Compound, Symmetry, System, Method, Remark, Result, experiment
zinc tantalum nitride (Zn2TaN3), Cmc21, iron dopant on a zinc site, r²SCAN with HSE06 band edges, -, (2+/1+) charge transition level below the CBM 3.40 eV; (1+/0) charge transition level above the VBM 2.04 eV; (1+/0) charge transition level below the CBM 1.45 eV; (0/1-) charge transition level above the VBM 3.04 eV; (0/1-) charge transition level below the CBM 0.45 eV, -
VIrBe4 intermetallic, F-43m, (110) facet, r2SCAN, -, vacuum work function 4.80 eV, -
zirconium copper germanide (ZrCuGe), P63/mmc, -, PET-OMat-S (machine-learned potential), -, lowest ω_opt(Γ) (< 0 if imaginary) 73.65 cm-1, -
neodymium platinum antimonide (NdPtSb), P63mc, -, r2SCAN, -, density ρ 10.46 g/cm3; signed distance to the hull of all other phases (positive above) 38 meV per atom; electronic density of states at the Fermi level N(E_F) 0.25 per eV per atom, -
SnI2, P3m1, on the lattice of PbI2, HSE06, -, computed E_g (direct) 2.422 eV, "SnI2 (layered 2H-PbI2 type (1T) monolayer, P-3m1): band gap = 2.9 eV (monolayer, film, scanning tunnelling spectroscopy)"
vanadium aluminum carbide (V3AlC2), P63/mmc, -, r2SCAN, -, elastic stiffness constant C11 431 GPa; elastic stiffness constant C12 89.9 GPa; elastic stiffness constant C13 116 GPa; elastic stiffness constant C33 389 GPa; elastic stiffness constant C44 168 GPa, -
ZnInAlO4, Cmcm, "Sn on In's site, in the growth that favours it most", r²SCAN with HSE06 band edges, -, defect formation energy E^f for a mid-gap Fermi level -0.87 eV, -
protactinium chromium silicide (Pa2CrSi2), Cmcm, -, r2SCAN, -, density ρ 9.53 g/cm3; signed distance to the hull of all other phases (positive above) 24 meV per atom; cohesion energy 5.50 eV per atom; electronic density of states at the Fermi level N(E_F) 1.08 per eV per atom, -
ordered LiIn0.125Ga0.875Te2, P1, -, r²SCAN+rVV10, -, V/N 30.0 Å³/atom, -
potassium copper phosphide (K2CuP), Cmcm, -, r²SCAN+SOC, "The undoped crystal's own electrons and holes change the coefficient by 10 μV/K or more up to 10¹⁸ per cm³ at 900 K, and the second set's often at heavier doping and lower temperature too. Those values hang on the gap, and on giving electrons and holes the same relaxation time. r2SCAN usually makes a gap too narrow. HSE06 gives these bands a gap of 1.88 eV", intrinsic conductivity per unit relaxation time (σ/τ) at T = 900 K 0.0034 ×10¹⁸ per Ω m s, -
indium gallium vanadium fluoride (InGaVF6), P312, -, r²SCAN+U, -, elastic stiffness constant C11 78.3 GPa; elastic stiffness constant C12 47.0 GPa; elastic stiffness constant C13 26.4 GPa; elastic stiffness constant C33 40.6 GPa; elastic stiffness constant C44 10.1 GPa; elastic stiffness constant C15 3.2 GPa, -
"wolframite-type ZnWO4 (010)/ε-ZnO2H2 (101) junction, coincidence cell 2", -, -, r²SCAN+rVV10, -, work of separation 0.892 J m-2; shortest nearest-neighbor distance across the interface 1.87 Å; interfacial dipole energy 0.741 eV, -
cobalt neptunium iodide (CoNpI6), C2/m, -, r²SCAN+U+rVV10, -, magnetic moment per atom 0.00 μB per atom, -
La8IrGa3 intermetallic, P63mc, 193Ir Mössbauer spectrum, r2SCAN, -, isomeric shift of iridium referred to Ir metal 2.76 mm/s, -
CoCrO6Te, P-31c, -, r²SCAN+U, -, Cr–O nearest-neighbor distance 1.92 Å; Te–O nearest-neighbor distance 1.93 Å; Co–O nearest-neighbor distance 2.12 Å, -
ordered Hf0.75Zr0.25Ta2Sb0.75As0.25, Pmm2, -, r2SCAN, -, heat of formation -0.40 eV per atom, -
CuFSrTe, P4/nmm, -1.2% uniaxial deformation along [100], CHGNet 0.3.0 (machine-learned potential), -, V/N 21.5 Å³/atom, -
PtIn2, Fm-3m, +2.4% biaxial strain in the (111) plane, PBEsol, -, lowest ω_opt(Γ) (< 0 if imaginary) 125.6 cm-1, -
Ca2Ir2Ga3Sn intermetallic, Cm, -, r2SCAN, -, N(E_F) including spin-orbit coupling 0.45 per eV per atom, -
C12H12DyNaO12, C2221, -, r²SCAN+rVV10, -, electron band mass 3.50 m₀, -
lanthanum copper oxide (La3CuO5), P21/m, -, r2SCAN, -, computed electronic band gap 3.02 eV, -
Ca3Ag2Zn, P4/mmm, -, r2SCAN, -, L* (CIELAB colour) 81; CIELAB red-green coordinate a* 4; CIE b* 14; CIELAB chroma C* 15, -
anticotunnite cesium sulfide, -, -, r²SCAN+rVV10, -, principal EFG component V_zz at the S site 0.80 ×10²¹ V/m²; η of the EFG at S 0.66; absolute value of eQV_zz/h at the sulfur nucleus 1.34 MHz; frequency of the uppermost S NQR line 0.718 MHz, -
SrCa2Zn2Ga2 intermetallic, R-3m, -, r2SCAN, -, mean Sr Bader volume 21.2 Å3; mean Ca Bader volume 17.2 Å3; mean Zn Bader volume 26.5 Å3; mean Ga Bader volume 35.2 Å3, -